Computed values

| crystal | space group | method | result | experiment |
|---|---|---|---|---|
| NiO₆Sr₂W | #87 | r2SCAN+U | computed min. direct gap 3.52 eV | band gap = 3.3 eV (powder, UV-vis diffuse reflectance) |
| NiO₂Rb | #122 | DFT (r2SCAN) | computed min. direct gap 1.24 eV | - |
| Lu₂O₆SrZr | #146 | DFT (r2SCAN) | computed min. direct gap 4.99 eV | - |
| Cu₃Rb₃Sb₂ | #166 | hybrid DFT (HSE06) | computed min. direct gap 1.88 eV; mass density 4.45 g cm⁻³; signed distance to the hull of all other phases (positive above) 1 meV per atom | - |